geikielite (MgTiO3) | SCAN | atomic volume: 10 Å³/atom; vs lab value: volume = 10.25 Å³/atom (diffraction)